Laboratory data

When HoOs2 (MgZn2 type (C14), P63/mmc, 12 atoms per cell) is measured, the conventional cell volume is 213 Å³.
Researchers measured UGa5Co (P4/mmm, Z = 1, diffraction) and found that its conventional cell volume is 120.7 Å³.
Researchers measured LaRu4Sb12 (Im-3, Z = 2, X-ray diffraction) and found that its conventional cell volume is 796.6 Å³.
When Mn3Si (cubic DO3 (ordered Fe3Al type), Fm-3m, 16 atoms per cell, powder X-ray diffraction) is measured, the conventional cell volume is 187.3 Å³.
When K3NO3 (I4cm, 28 atoms per cell, diffraction) is measured, the conventional cell volume is 552.8 Å³.
When Ag3SI (β, Pm-3m, 5 atoms per cell, single crystal, 295 K, X-ray diffraction) is measured, the conventional cell volume is 117.4 Å³.
When NaMn3CuH24S4O24 (R3c, hexagonal axes, Z = 6, 130 K, diffraction) is measured, the conventional cell volume is 3268 Å³.
When Ca5(PO4)3F (apatite, P63/m, Z = 2, natural green apatite, 0.57 wt% CO2, minor rare earths) is measured, the conventional cell volume is 523.7 Å³.
Researchers measured As2Pd (Pa-3, 12 atoms per cell, diffraction) and found that its conventional cell volume is 213.7 Å³.
When Os (hcp, P63/mmc, 2 atoms per cell, 293 K) is measured, the conventional cell volume is 27.91 Å³.
Researchers measured VB2 (C32, P6/mmm, 3 atoms per cell) and found that its conventional cell volume is 24.09 Å³.
Researchers measured CoC4N14H6 (P-1, 50 atoms per cell, 293 K, diffraction) and found that its conventional cell volume is 522.5 Å³.
When GaAgSe2 (I-42d, 16 atoms per cell, diffraction) is measured, the conventional cell volume is 390.8 Å³.
Researchers measured YBa2Cu3O6 (tetragonal 123-T, P4/mmm, Z = 1, approximate, rounded value) and found that its conventional cell volume is 179.5 Å³.
When TaN (cubic, Fm-3m, 8 atoms per cell) is measured, the conventional cell volume is 81.18 Å³.
Researchers measured AsRh (Pnma, Z = 4, diffraction) and found that its conventional cell volume is 120.7 Å³.
Researchers measured C2HO2N (P212121, Z = 8, 2 K, diffraction) and found that its conventional cell volume is 472.1 Å³.
When BiFeO3 (rhombohedrally distorted perovskite, R3c, hexagonal axes, Z = 6, hexagonal setting) is measured, the conventional cell volume is 373.7 Å³.
Researchers measured MgNi3 (AlCu3 type, Pm-3m, 4 atoms per cell) and found that its conventional cell volume is 51.42 Å³.
When EuC10 (Im-3, 132 atoms per cell, diffraction) is measured, the conventional cell volume is 1305 Å³.
When PtGe (Pnma, Z = 4, powder, X-ray diffraction) is measured, the conventional cell volume is 130.7 Å³.
When NdAl3Pb2O8 (Pn-3m, 56 atoms per cell, diffraction) is measured, the conventional cell volume is 861.3 Å³.
When KSiHO3 (Cmce, Z = 16, diffraction) is measured, the conventional cell volume is 1258 Å³.
When CoSn2 (C16, I4/mcm, Z = 4) is measured, the conventional cell volume is 219.4 Å³.